Formula, Symmetry, Case, Theory, Result, measured
Ni2ZrP2, I4/mmm, -, r2SCAN meta-GGA, absolute value of the nuclear quadrupole coupling constant of nickel 6.26 MHz; highest nuclear quadrupole resonance frequency of nickel 3.13 MHz; electric field gradient Vzz at P 5.83 ×10²¹ V/m²; EFG asymmetry parameter η at the P site 0.00, -
NbTiCuCaO6, R3, -, HSE06 hybrid DFT, ε_inf 5.23; lowest zone-center optical phonon frequency 73 cm⁻¹; highest optical phonon frequency for q → 0 including the nonanalytic term 880 cm⁻¹, -
BaY2Si2O7F2, P-1, -, r2SCAN meta-GGA, averaged Ba self-IFC 108 N/m; averaged Y self-IFC 239 N/m; averaged Si self-IFC 738 N/m; averaged O self-IFC 293 N/m; averaged F self-IFC 90 N/m, -
Lu4Te3S4, C2/m, -, DFT (PBEsol), ΔEf -1.64 eV/atom, -
SbI2Cl, Imm2, -, r2SCAN+rVV10, mean Bader charge on antimony atoms 1.26 e; mean Bader charge on iodine atoms -0.34 e; mean Bader charge on chlorine atoms -0.59 e, -
AlSO4F, C2/c, -, r2SCAN meta-GGA, elastic tensor component C44 37.3 GPa; elastic tensor component C55 95.0 GPa; elastic tensor component C66 57.8 GPa; elastic tensor component C15 20.8 GPa; elastic tensor component C25 12.1 GPa; elastic tensor component C35 -4.1 GPa, -
V4SbS8, F-43m, -, r2SCAN meta-GGA, crystal binding energy relative to isolated atoms 4.41 eV/atom; crystal density 3.76 g cm⁻³; energy of formation including the spin-orbit interaction -0.953 eV/atom, -
TaNi3, Pm-3n, -, HSE06 hybrid DFT, cell volume per atom 12.2 Å^3/atom, TaNi3 (Pmmn): volume 12.22 Å³/atom (diffraction)
RuAsTe, P2_1, -, r2SCAN meta-GGA, electron band mass 1.50 m0, -
ordered CsMg0.5Cd0.5Br3, Fm-3m, -, r2SCAN meta-GGA, frequency of the lowest Γ-point optical mode (negative values denote imaginary frequencies) 21.44 cm⁻¹, -
V9O22, P2_1/m, -, r2SCAN+U, elastic tensor component C11 137 GPa; elastic tensor component C12 75.8 GPa; elastic tensor component C13 19.7 GPa; elastic tensor component C22 268 GPa; elastic tensor component C23 43.5 GPa; elastic tensor component C33 86.6 GPa, -
FeZr2Ge2, C2/m, -, r2SCAN meta-GGA, Zr-4d N(EF) per eV per Zr atom 0.54; Fe-3d N(EF) per eV per Fe atom 0.68; Ge-4s N(EF) per eV per Ge atom 0.008; Ge-4p N(EF) per eV per Ge atom 0.090, -
Li4NiWO6, C2, -, r2SCAN+U, volume magnetization μ0M 0.22 T, -
Ga4Mn2Zr, I4/mmm, -, r2SCAN meta-GGA, bulk elastic modulus 98 GPa, -
GaKH4, P4_2/nmc, -, r2SCAN shifted to the HSE06 gap, long-wavelength limit of the optical refractive index n∞ 1.63; ε_inf 2.64; n(589 nm) 1.66; double refraction at long wavelengths 0.005; birefringence Δn at 589 nm 0.006; Abbe number Vd 31, -
yavapaiite-type BaSnP2O8, -, CB electrons, HSE06 + SOC, Seebeck coefficient S at T = 300 K and doping concentration 1e+18 cm⁻³ -434 μV/K; Seebeck coefficient S at T = 300 K and doping concentration 1e+19 cm⁻³ -242 μV/K; Seebeck coefficient S at T = 300 K and doping concentration 1e+20 cm⁻³ -87 μV/K; Seebeck coefficient S at T = 300 K and doping concentration 1e+21 cm⁻³ -25 μV/K, -